DFT results

According to r2SCAN meta-GGA, InAu6Ge2 (space group C2/m) has a field gradient Vzz (In) of 18.9 ×10²¹ V/m², a field gradient's asymmetry (In) of 0.10, a quadrupole coupling size (In) of 353 MHz, a highest NQR line (In) of 58.8 MHz and a field gradient Vzz (Ge) of 4.04 ×10²¹ V/m².
According to r²SCAN + SOC, SnTi4Te8 (space group R-3m) has a spin magnetisation of 0.07 T.
According to r2SCAN meta-GGA, La3Ni4Si4 (space group Immm) has a volume of 18.5 Å³ per atom.
At the r²SCAN+rVV10 with HSE06 band edges level, BeS(110) [F-43m] on a BaSnO3(110) [Pm-3m] substrate shows a valence offset (film less substrate) of 1.81 eV and a conduction offset (film less substrate) of 3.31 eV.
At the r²SCAN+rVV10 with HSE06 band edges level, Sc2Te3(001) [Fddd] contacted by Hf5Al3N(10-10) [P63/mcm] (remark: this method failed a lab check: a barrier's change between two metals on one substrate) shows an electron barrier of 0.12 eV and a hole barrier of 0.21 eV.
At the Boltzmann equation in r²SCAN, with Sc's mass set to 175 level, ScFe2LuO6 (space group P3) (temperature: 300, mass of: Sc, mass: 175.0) (remark: without scattering by spins) shows a lattice thermal conductivity along b at 300 K by the Boltzmann equation in r2SCAN, with one element's mass changed of 7.86 W/(m K) and a lattice thermal conductivity along c at 300 K by the Boltzmann equation in r2SCAN, with one element's mass changed of 7.14 W/(m K).
According to HSE06 hybrid DFT, α-aluminum sulfide has a theoretical least direct gap of 4.33 eV and a theoretical band gap with spin-orbit coupling of 4.10 eV. Experimentally, it has a band gap of 4.1 eV and a band gap of 4.1 eV (α, 300 K).
At the HSE06 hybrid DFT level, 2H-LaBr2 (space group P63/mmc) shows a theoretical band gap of 1.17 eV.
At the HSE06 hybrid DFT level, Ca2CrSbO6 (space group P21/c) shows a sizes of the largest moments within atomic spheres (Cr) of 2.46 μB. In experiments on it, the ordered moment is 2.6 μB (for Cr, low-temperature neutron powder diffraction).
At the r²SCAN+U level, ULi4O5 (space group I4/m) shows a formation energy of -2.79 eV per atom. Measurements on ULi4O5 (I4/m) find a formation enthalpy of -2.7356 eV/atom (298.15 K, solution calorimetry).
At the r2SCAN meta-GGA level, a thin film exposing the (001) face of NbTi2 (thickness ~13 Å, Hf replacing the outermost Ti atoms) shows a work function of 3.27 eV.
At the HSE06 hybrid DFT level, a neutral Ru-on-Nb antisite in TiNbRu6 (space group P4/mmm) (32-atom cell) shows a density of states within about 0.4 eV of the Fermi level of 0.889 states/eV per atom.
According to r2SCAN meta-GGA, Pt in place of Ti at the interface of TiN(001) on Si(001) (1.35×10¹⁴ per cm²) (remark: the contact is strongly strained; an idealized interface; this method failed its lab check) has a segregation energy (from the interior of TiN) of -4.39 eV.
According to r2SCAN meta-GGA, Ag3Y2La3 (space group Immm) has a colour CIELAB (L*) of 79, a colour CIELAB (a*) of -3, a colour CIELAB (b*) of 3 and a colour CIELAB (C*) of 4.
According to r2SCAN meta-GGA, Al2Zn3Ag (space group Pmc21) has a resistivity times mean free path along worst axis of 18.8 ×10⁻¹⁶ Ω m².
At the r2SCAN meta-GGA level, Cd3BeO4 (space group Pmn21) (at 600 K) shows a median free path (heat carriers) of 13 nm, a median speed (heat carriers) of 1.9 km/s and a median lifetime (heat carriers) of 6.1 ps.
At the r²SCAN+rVV10 level, NpAc2Tl2S6 (space group C2/m) shows a hole mass (at 12° from [10−1]) of 0.93 m_e, a hole mass (at 13° from [101]) of 3.7 m_e and a hole mass (along b) of 3.9 m_e.
According to r²SCAN+rVV10 shifted to the HSE06 gap, C18H14O4 (space group P-1) has an onset of direct absorption at 1 per μm of 3.17 eV, a theoretical onset above band gap of 0.41 eV, an onset of direct absorption at 10 per μm of 3.34 eV, a direct absorption at 589 nm of 0.00 per μm and an efficiency of an ideal solar cell 0.5 μm thick by direct absorption of 3.3 %.
According to AM05, ordered Mg0.5Cd0.5S0.5Se0.5 (space group P3m1) ((0001) in-plane biaxial strain of +3%) has a theoretical smallest direct gap of 1.370 eV.
At the r²SCAN+rVV10 level, C10H8Cl4O6Pb (space group C2/c) shows a mean Bader basin volume (Pb) of 21.1 Å³, a mean Bader basin volume (H) of 5.9 Å³, a mean Bader basin volume (C) of 8.3 Å³, a mean Bader basin volume (O) of 15.6 Å³ and a mean Bader basin volume (Cl) of 29.6 Å³.
According to r2SCAN meta-GGA, TiV2Mn (space group Immm) has a bulk modulus of 191 GPa.
According to HSE06 hybrid DFT, C10H18CuN4O14P4 (space group P-1) has a sizes of the largest moments within atomic spheres (Cu) of 0.77 μB.
According to r²SCAN with HSE06 band edges, an O-site vacancy in tetragonal barium titanate (space group P4mm) (1b site (0.5, 0.5, 0.04)) (remark: further charges may be stable; By its imaginary polar vibration the perfect crystal would distort at 0 K, and these numbers are for the undistorted form) has a transition level above valence band (+2/+1) of 3.11 eV and a transition level below conduction band (+2/+1) of 0.20 eV.
According to r²SCAN+U, VSiO9P2 (space group P4/ncc) has a Neel temperature of 1.3 K, a mean field temperature of 1.8 K, a Curie Weiss temperature of -0.46 K, a magnon bandwidth of 1.3 meV, a fastest magnon speed of 0.39 km/s and a slowest magnon speed of 0.29 km/s.